DFT results

When rhombohedral Cd3 Ir1 O6 in R$\bar{3}$ is calculated with HSE06, the calculated electronic band gap is 1.6 eV.
When cubic ordered RhGa$_{0.5}$Al$_{0.5}$ in Fm$\bar{3}$m is calculated with r²SCAN, the abs. cross section per particle volume (small sphere in water, 400–700 nm) is 16 μm²/μm³ and the abs. cross section per particle volume (small sphere in water, 700–1350 nm) is 7.6 μm²/μm³.
When CsPbF3 in R3c is calculated with r²SCAN, the 11 component of the elastic stiffness tensor in Voigt notation is 47.4 GPa, the 12 component of the elastic stiffness tensor in Voigt notation is 38.5 GPa, the 13 component of the elastic stiffness tensor in Voigt notation is 23.1 GPa, the 33 component of the elastic stiffness tensor in Voigt notation is 39.8 GPa, the 44 component of the elastic stiffness tensor in Voigt notation is 8.1 GPa and the 14 component of the elastic stiffness tensor in Voigt notation is -0.4 GPa.
When NiPtCuAl3 in Pmm2 (at 5 GPa) is calculated with SG4, the density of states N(E) averaged over approximately E$_F$ ± 0.2 eV is 0.420 states/eV per atom.
We ran r²SCAN+rVV10 on orthorhombic ordered Ba$_{0.75}$Sr$_{0.25}$S in Cmmm and found that its K$_0$ is 48 GPa.
When monoclinic N6 Na3 Pu1 U2 in C2/m is calculated with r²SCAN, the hole effective mass at 23° from [101] is 23 mₑ.
When tetragonal Ba2 O6 Pb1 Sn1 in P4/mmm (m/n superlattice, m = 1, n = 1) is calculated with r²SCAN-L, the density of states N(E) averaged over approximately E$_F$ ± 0.4 eV is 0.349 states/eV per atom.
When a sheet of InGaCl6 is calculated with PBEsol (remark: doubtful: the cell and its end members may not have kept one structure), the E$_{mix}$ (reference: InCl$_3$ and GaCl$_3$ sheets of the same type) is 4.355 meV/atom.
When a missing As atom (VAs) in cubic ordered AlSb$_{0.75}$As$_{0.25}$ in P$\bar{4}$3m (growth conditions most conducive to defect formation) is calculated with r²SCAN+rVV10 with HSE06 band edges (remark: further charges may be stable), the formation energy for E$_F$ in the middle of the band gap is 3.22 eV.
When cubic Ba4 O19 Re6 in I23 is calculated with r²SCAN, the free-carrier plasma energy without interband screening is 1.63 eV, the lowest bulk plasmon energy is 18.99 eV, the solar energy absorption of an opaque layer is 65 %, the T$_{vis}$ of a 10 nm film is 74 % and the mean imaginary part of the interband dielectric function from 800 to 2500 nm is 12.
We ran r²SCAN with HSE06 band edges on the a-ZrO$_2$/crystalline Pt$_3$Ti interface, with 4.5 interfacial O atoms per nm² (remark: a learned potential made the glass; doubtful) and found that its Schottky barrier to the valence band is 2.832 eV.
We ran derived from diffusion Monte Carlo on cohesion (with LDA's fixed nodes) and from the RPA on formation and cohesion (on r²SCAN's orbitals) on olivine-type Ca$_2$SiS$_4$ and found that its cohesive-energy deficit in the random-phase approximation (RPA) is 0.32 eV/atom.
We ran r²SCAN on hexagonal Te2 W1 Zr6 in P$\bar{6}$2m and found that its logarithmic derivative of the magnetic moment with respect to volume is 0.06 and its bulk modulus (K) is 116 GPa.
When monoclinic Gd1 Nb1 O6 Ti1 in P2$_1$/c is calculated with HSE06, the calculated E$_g$ (direct) is 5.04 eV, the crystallographic density D$_x$ is 6.09 g/cm3 and the energy above the convex hull of competing phases is 11 meV/atom.
When triclinic Al1 C1 Cl4 Cu1 O1 in P$\bar{1}$ is calculated with r²SCAN+rVV10, the specific heat at constant volume at 298 K is 0.656 kJ/(kg K).
We ran r²SCAN+rVV10 on orthorhombic ordered Sn$_{0.25}$Si$_{0.75}$ in Imm2 (ε_[001] = +1.6%, uniaxial) and found that its calculated direct band gap is 0.364 eV.
We ran r²SCAN+rVV10 on orthorhombic La4 Sb5 Sr1 in Immm and found that its shear modulus μ is 23.3 GPa, its E-modulus is 60.7 GPa, its lateral contraction ratio ν is 0.30, its crystallographic density D$_x$ is 5.89 g/cm3, its bulk modulus (K) is 51.6 GPa and its universal anisotropy index A^U is 2.7.
When orthorhombic N1 Nb1 O2 Sr1 in Ima2 is calculated with r²SCAN (remark: has imaginary modes), the largest imaginary phonon frequency is -243 cm^-1, the largest phonon frequency in the Brillouin zone is 976 cm^-1 and the ω$_{LO}$,max at Γ is 976 cm^-1.
When hexagonal Ca2 O8 Sn3 in P6$_3$mc is calculated with r²SCAN, the dν/dP of the highest-wavenumber mode is 5.5 cm-1/GPa, the mode Grüneisen parameter of the highest-frequency phonon is 0.91, the lowest mode Grüneisen parameter γ$_i$, excluding modes below 50 cm-1 is -0.6 and the incompressibility is 108 GPa.
We ran r²SCAN+U+rVV10 on Fe2(NH3)10OCl4·8NH3 in P-1 and found that its 11 component of the elastic stiffness tensor in Voigt notation is 27.8 GPa, its 12 component of the elastic stiffness tensor in Voigt notation is 11.8 GPa, its 13 component of the elastic stiffness tensor in Voigt notation is 11.6 GPa, its 22 component of the elastic stiffness tensor in Voigt notation is 19.0 GPa, its 23 component of the elastic stiffness tensor in Voigt notation is 12.1 GPa and its 33 component of the elastic stiffness tensor in Voigt notation is 21.7 GPa.
When Fe on Si's site in amorphous Si3N4 (mean over sites) is calculated with HSE06 (remark: this method failed its lab check in oxides; a learned potential made the glass; the carrier often lies away from the defect), the (−/0) thermodynamic transition level above the valence band edge is 0.73 eV, the (−/0) thermodynamic transition level below the conduction band edge is 3.48 eV, the (3−/2−) thermodynamic transition level above the valence band edge is 3.77 eV and the (3−/2−) thermodynamic transition level below the conduction band edge is 0.44 eV.
When a thin film exposing the (10$\bar{1}$0) face of Ti1 V2 (approx. thickness 13 Å, Zn instead of the outermost V) is calculated with PBEsol, the average nearest-neighbor distance is 2.539 angstrom, the thickness d from the bottommost to the topmost atom is 11.88 angstrom and the nearest-neighbour separation between a substitutional atom and the host film is 2.595 angstrom.
When alpha-N in Pa$\bar{3}$ is calculated with r²SCAN+D3(BJ), the calculated electronic band gap is 8.1 eV. Experiment gives N2 (Pa-3) an optical gap of 8.5 eV (film, 6 K, VUV absorption).
We ran HSE06+D3(BJ) on 1T-TaTe$_2$ in P$\bar{3}$m1 and found that its lowest zone-centre optic mode frequency (negative when imaginary) is 124.2 cm^-1.